Computed values

[r2SCAN meta-GGA] LiPbBr₃ (lithium lead bromide) in Cmcm: magnetic moment = 0.00 μ_B/atom
[r²SCAN+rVV10] TlICl in P2₁/c: magnetic moment = 0.00 μ_B/atom
[r2SCAN meta-GGA] YTh₂O (yttrium thorium oxide) in P3̄m1, NSP calculation: cell volume per atom = 26.5 Å³ per atom
[DFT (PBE)] CSi₇ in Pmm2, indium dopant on a carbon site, 1 of 4 replaced: calculated HOMO-LUMO gap = 0.000 eV
[DFT (PBEsol)] galena (PbS) in Fm3̄m, (001) in-plane biaxial strain of +3.6%, no out-of-plane cell relaxation: calculated energy band gap = 0.42 eV; vs experiment: unstrained PbS (Fm-3m): band gap 0.41 eV (bulk)
[DFT (PBEsol)] Hf₂Se (hafnium selenide) in P6₃/mmc: electron-phonon resistivity at 300 K = 56.5 micro-ohm cm
[r²SCAN+U] hausmannite (Mn₃O₄): crystal density = 4.80 g cm⁻³, formation energy ΔE_cp relative to the most competing phases = -57 meV per atom; vs experiment: density 4.72 g/cm³ (α)
[r2SCAN meta-GGA] NbCuGa in Cmcm: calculated energy band gap = 0.00 eV
[vdW-DF-cx] α-Hf: calculated energy band gap = 0.00 eV; vs experiment: band gap 0 eV (hcp, a metal, no gap)
[rev-vdW-DF2] TlSO₃Cl in P2₁/m: magnetic moment = 0.00 μ_B/atom
[HSE06 hybrid DFT] AgCs₂SbCl₆ in P4mm: calculated lowest direct bandgap = 1.24 eV
[r²SCAN+rVV10] Ba₂GeSe₄ in P2₁/m: crystal density = 5.13 g cm⁻³, formation energy ΔE_cp relative to the most competing phases = -47 meV per atom, atomisation energy per atom = 4.36 eV atom⁻¹
[HSE06 hybrid DFT] Sr₂OF₂ in P3̄m1: calculated energy band gap = 5.87 eV
[DFT (PBEsol)] NbSiC₂ in R3m, indium dopant on a silicon site, 1 of 7 replaced: density of states N(E) averaged over approximately E_F ± 0.4 eV = 0.366 states/eV per atom
[PET-MAD-S 1.6 (machine-learned potential)] Fe₂S₃ (iron sulfide) in R3̄c, -3% [0001] uniaxial strain: ΔE vs. the undeformed cell = 4.042 meV per atom, uniaxial stress (tension positive) = -3.314 GPa
[DFT (PBEsol)] Ti2AgAl in P3m1: ΔH_f = -0.12 eV atom⁻¹
[DFT-LDA] Li in Im3̄m, (001)-plane biaxial strain: -1.6%: basal-plane resistivity scaling figure of merit (ρ_0λ) = 8.968 10⁻¹⁶ Ω m², product of resistivity and electron mean free path along the c direction = 9.055 10⁻¹⁶ Ω m², ΔE vs. the undeformed cell = -0.248 meV per atom, average in-plane stress (tensile positive) = 0.081 GPa
[r2SCAN meta-GGA] ScTlOF₂ in P4/mmm: cell volume per atom = 14.7 Å³ per atom
[r2SCAN meta-GGA] BeZnSe₂ (beryllium zinc selenide) in R3m, (0001)-plane biaxial strain: +0.5%: cell volume per atom = 20.1 Å³ per atom
[ΔSCF r²SCAN with transition dipole from the orbitals] NV defect (q = −1) in 3C-SiC with strain components of −1%, −1% and −1%: radiative time constant τ_R = 42.4 ns
[DFT (PBEsol)] Hf₂TiN₃ (hafnium titanium nitride) in P3̄m1: product of resistivity and electron mean free path along the c direction = 8.400 10⁻¹⁶ Ω m²
[r2SCAN meta-GGA] MgZnSe2 in R-3m, +2.25% shear strain between [11-20] and [0001]: ⟨d_NN⟩ = 2.645 Å, shortest Se nearest-neighbour distance = 2.619 Å, longest Se bond length in the first coordination shell = 2.729 Å
[PET-OMat-S (machine-learned potential)] B₆P in R3̄m: isotropic average of the lattice thermal conductivity tensor at 300 K = 177.0 W/m-K, basal-plane (⊥ c) lattice thermal conductivity at T = 300 K = 185.0 W/m-K, c-axis phonon thermal conductivity κ_ph at T = 300 K = 161.0 W/m-K, average κ_L at 300 K (isotopically pure) = 198.8 W/m-K; vs experiment: thermal conductivity 0.38 W/(cm K) (polycrystal, 298 K, impure oligocrystalline sample), thermal conductivity 0.38 W/(cm K) (rhombohedral), thermal conductivity 38 W/(m K) (boron carbide type, polycrystal, 300 K)
[HSEsol] CsAgCdP₄ (cesium silver cadmium phosphide) in I4̄m2: ΔH_f = -0.17 eV atom⁻¹
[DFT (PBEsol)] kotulskite (PdTe) in P63/mmc: lowest zone-center optical phonon frequency (negative if imaginary) = 77.96 cm-1, ρ_ph(300 K) in the ab plane = 25.24 micro-ohm cm, c-axis ρ_e-ph at 300 K = 16.83 micro-ohm cm, total EPC strength λ = 0.640, electron mean free path at 300 K = 5.598 nm; vs experiment: resistivity 61.7 μΩ cm (NiAs-type hexagonal, single crystal, 300 K, four-probe resistivity), electron–phonon coupling constant 0.7 (polycrystal, by McMillan's formula, McMillan formula from Tc and a Debye temperature of 200 K)
[DFT (PBEsol)] zircon-type LuPO4 in I41/amd, at 6 GPa (remark: without LO-TO splitting): highest phonon wavenumber at q = 0 (without LO–TO splitting) = 1074 cm-1; vs experiment: LuPO4 (I41/amd) at ambient pressure: highest zone-centre phonon 1067 cm⁻¹ (295 K, micro-Raman)
[r2SCAN meta-GGA] GdAl₃Ge (gadolinium aluminum germanide) in P3m1: maximum atomic magnetic moment μ_max = 7.11 μB, J_s = 0.00 T, magnitude of the spin polarisation of the Fermi-level density of states = 0.0 %, magnetic energy difference ΔE = E_other − E_FM (lowest-energy other order) = -3 meV per magnetic atom
[r2SCAN meta-GGA] MoMnP (molybdenum manganese phosphide) in Pnma: crystal density = 6.96 g cm⁻³, formation energy ΔE_cp relative to the most competing phases = 51 meV per atom, atomisation energy per atom = 4.54 eV atom⁻¹, density of states at the Fermi energy = 0.52 per eV per atom
[HSE06 hybrid DFT] Zr₄Ba₄Te₃Se₉ in Pm: calculated energy band gap = 0.39 eV
[r2SCAN meta-GGA] LiSi₂BO₆ in C2: calculated lowest direct bandgap = 6.13 eV
[r²SCAN+rVV10] SrMgF₄ (strontium magnesium fluoride) in Cmc2₁: magnetic moment = 0.00 μ_B/atom
[r2SCAN meta-GGA] Li₂PdF₅ (lithium palladium fluoride) in P1̄: crystal density = 3.89 g cm⁻³, formation energy ΔE_cp relative to the most competing phases = 31 meV per atom, atomisation energy per atom = 3.77 eV atom⁻¹